DFT results

| Crystal | Space group | Case | Method | Theoretical lowest direct bandgap [eV] | measured |
|---|---|---|---|---|---|
| InNa4I5 | Immm | - | B3PW91 | 3.462 | - |
| ceria (CeO2) | - | - | r²SCAN+D3(BJ) | 2.323 | smallest direct gap 3.27 eV (cubic fluorite, powder, UV-vis absorption) |
| TaKI6 | C2/m | - | HSE06+D3 | 1.956 | - |
| ordered PbSe0.5Te0.5 | Pmn2_1 | (1 0 0) surface, 4.5 Å film | HISS | 2.056 | bulk PbSe0.5Te0.5 (alloy, Fm-3m): band gap 0.3 eV (300 K, optical gap) |
| ordered In0.4Al0.6P | R3m | -2% biaxial strain in the (0001) plane | DFT (LDA) | 1.322 | - |
| SnCdPb2Se4 | P3m1 | - | hybrid DFT (HSE06) | 1.723 | - |
| SnKAs | P6_3mc | -2% biaxial strain in the (10-10) plane | HSE06@PBE | 0.689 | - |
| cinnabar HgTe | - | +2% biaxial strain in the (11-20) plane, other dimensions held | DD-r²SCANH | 1.725 | unstrained HgTe (F-43m): band gap 0.0 eV (300 K) |